copper molybdate (CuMoO₄) [#2] was studied in r²SCAN (remark: without LO-TO splitting), where its highest Γ-point phonon frequency equals 926 cm-1.
Within PBEsol, vanadium (V) [#223] (remark: without LO-TO splitting) is found to have a highest Γ-point phonon frequency of 326 cm-1.
Zn2Al2S5 [P21] was studied in r²SCAN (remark: without LO-TO splitting), where its highest Γ-point phonon frequency equals 478 cm-1.
Within r²SCAN, Na2PdClBr3 [Amm2] (remark: without LO-TO splitting) is found to have a highest Γ-point phonon frequency of 303 cm-1.
Within r²SCAN, tarbuttite (zinc hydroxyphosphate) (remark: without LO-TO splitting) is found to have a highest Γ-point phonon frequency of 3634 cm-1. In experiments on it, the highest zone-centre phonon is 3446 cm⁻¹ (Raman spectroscopy).
Ag₃Bi₃ZrSe₈ [#166] was studied in r2SCAN+rVV10 (remark: has imaginary modes; without LO-TO splitting), where its highest Γ-point phonon frequency equals 185 cm-1.
Sc₂SiO₄(CO₃) [#2] was studied in r²SCAN (remark: without LO-TO splitting), where its highest Γ-point phonon frequency equals 1497 cm-1.
MoPtNi2 [I-4m2] was studied in MACE-MPA-0 (machine-learned potential) (remark: without LO-TO splitting), where its highest Γ-point phonon frequency equals 226 cm-1.